| Compound | Space group | System | Method | Remark | Result | lab value |
|---|---|---|---|---|---|---|
| CrO2 | Pbcn, No. 60 | - | r2SCAN+U | - | bulk modulus B 231 GPa | CrO2 (P42/mnm): bulk modulus = 235 GPa (powder, high-pressure X-ray diffraction) |
| K2CdCr2O8·2H2O(110) surface | P-1, No. 2 | terminated by O over O and H, from the bulk band edges | DFT-r2SCAN | - | valence band maximum below the vacuum level 7.3 eV | - |
| Ca3Au2AgAl3 | P-62m | - | DFT-r2SCAN | - | ρ_calc 6.020 g/cc; average nearest-neighbor distance ⟨dNN⟩ 2.849 angstrom; lattice constant a 7.167 angstrom; lattice parameter c 4.359 angstrom; avg. NN distance at the Al site (4 neighbors) 2.781 angstrom | - |
| Ga3Cs | I-4m2, No. 119 | - | r2SCAN + spin-orbit coupling | The undoped crystal's own electrons and holes change the coefficient by 10 μV/K or more up to 10¹⁹ per cm³ at 600 K and up to 10²⁰ at 900 K, and the second set's often at heavier doping and lower temperature too. Those values hang on the gap, and on giving electrons and holes the same relaxation time. r2SCAN usually makes a gap too narrow. HSE06 gives these bands a gap of 0.43 eV | thermoelectric power of the undoped crystal at room temperature with density-of-states scattering -314 uV/K; thermoelectric power of the undoped crystal at 600 K with density-of-states scattering -155 uV/K; thermoelectric power of the undoped crystal at 900 K with density-of-states scattering -102 uV/K | - |
| Ba2Sr2Ti2Te7Se | P1 | - | DFT-PBEsol | doubtful | low-frequency dielectric constant 16 | - |
| Al2Ga2Eu | I4/mmm, No. 139 | - | DFT-r2SCAN | - | europium 5d occupation number per atom 1.7; occupied Eu 5d band center relative to the Fermi level -3.30 eV; europium 4f occupation number per atom 6.8; occupied Eu 4f band center relative to the Fermi level -0.61 eV; gallium 4s occupation number per atom 1.0; occupied Ga 4s band center relative to the Fermi level -7.37 eV | - |
| Sr2Ti5O12 | Amm2 | - | r2SCAN, of the electrons alone, at long wavelengths | - | linear birefringence 0.047; n 2.344 | - |
| LaHfPd6 | P4/mmm | - | DFT-r2SCAN | - | spectral width of the indefinite-permittivity range 0.00 eV; average interband contribution to Im(ε) in the 800–2500 nm range 7.7 | - |